{"formula": "CaSnI₄ (calcium tin iodide)", "sg": "Pmma", "xc": "r2SCAN", "electron band mass [m_0]": 0.24}
{"formula": "ZnSiN₂", "sg": "P3m1", "xc": "PBE", "frequency of the lowest Γ-point optical mode (negative values denote imaginary frequencies) [cm⁻¹]": 164.1}
{"formula": "Pa2N2Po", "sg": "I4/mmm", "xc": "r2SCAN", "remark": "the magnetic order is undecided", "net magnetic moment μ [Bohr magnetons per atom]": 0.40}
{"formula": "LiTiCl₃ (lithium titanium chloride)", "sg": "R32", "xc": "r2SCAN+U+rVV10", "largest site-resolved magnetic moment [μ_B]": 1.58, "saturation magnetisation μ_0M_s [T]": 0.23, "energy change from FM to the most stable non-FM ordering [meV per magnetic atom]": 1}
{"formula": "YGaAlN₃ (yttrium gallium aluminum nitride)", "sg": "P2₁", "case": "(100) surface plane, 5.1 Å thin film", "xc": "PBE", "surface electron affinity χ [eV]": 1.94}
{"formula": "NaScRuH₆ (sodium scandium ruthenium hydride)", "sg": "F4̄3m", "xc": "r2SCAN", "density [g/cm3]": 3.81, "energy above the convex hull of competing phases [meV per atom]": -70, "crystal binding energy relative to isolated atoms [eV/atom]": 3.32}
{"formula": "Ag₃VSe₄ (silver vanadium selenide)", "sg": "I4̄3m", "xc": "r2SCAN", "average volume per atom [Å^3/atom]": 21.2}
{"formula": "Th₃Pd₅ intermetallic", "sg": "P6̄2m", "xc": "r2SCAN+rVV10", "average volume per atom [Å^3/atom]": 21.6, "measured": "volume 21.57 Å³/atom (diffraction)"}
{"formula": "Na₃BO₃", "sg": "P2₁/c", "xc": "r2SCAN", "average volume per atom [Å^3/atom]": 11.9, "measured": "volume 12.18 Å³/atom (diffraction)"}
{"formula": "Li₃B₂H", "sg": "Cmcm", "case": "wavelength: 633, thickness: 10", "xc": "PBE, for the best-conducting or the mean polarisation", "lowest plasmon excitation energy (polarization-averaged or polarized along the best-conducting direction) [eV]": 7.66}
{"formula": "ScAuGe", "sg": "P63mc", "xc": "LDA", "remark": "doubtful", "DOS within ~0.2 eV of EF [states/eV per atom]": 0.180}
{"formula": "MoRh3", "sg": "P-6m2", "xc": "PBEsol", "density [g/cm3]": 12.06, "mean distance to the closest neighbouring atom [Å]": 2.669, "cell parameter a [Å]": 2.719, "c-axis lattice parameter [Å]": 8.704, "average nearest-neighbor distance at the 12-coordinate Rh site [Å]": 2.706}
{"formula": "(2/3 CH₃ + 1/3 SiH₃)/Si(111) (ε = −3%)", "xc": "LDA", "grafting energy [eV per site]": 0.149, "ionisation potential Ip [eV]": 4.02}
{"formula": "NO₄SCl", "sg": "P2₁/c", "xc": "r2SCAN+D4", "density [g/cm3]": 2.20, "energy above the convex hull of competing phases [meV per atom]": 35}
{"formula": "ZnO (zinc oxide)", "case": "under biaxial strain of +1.2% in the (0001) plane", "xc": "HSE06+D3(BJ)", "computed band gap [eV]": 2.51, "measured": "unstrained ZnO (wurtzite, P63mc): band gap 3.37 eV"}
{"formula": "La10Dy2Al3Sn", "sg": "Pm", "xc": "r2SCAN", "superconducting gap variation over the Fermi surface (r2SCAN) [%]": 27, "superconducting coherence length in the clean limit [nm]": 82, "clean-limit London penetration depth (r2SCAN) [nm]": 140, "twice the first moment of the Eliashberg function α²F(ω) in r2SCAN [meV²]": 66, "r2SCAN logarithmically averaged phonon energy ħω_log [meV]": 7.7}